r2SCAN+U ΔSCF, scaled to measurement gives SrLa2Sc2Al2SiO12 (space group I4_1/acd, #142) an estimated energy of Ce³⁺'s lowest 4f-5d absorption of 2.60 eV.
PBEsol ΔSCF, scaled to measurement gives Ca3Al2O6 (space group I4/mmm) (site: Ca1) an estimated energy of Ce³⁺'s lowest 4f-5d absorption of 1.73 eV.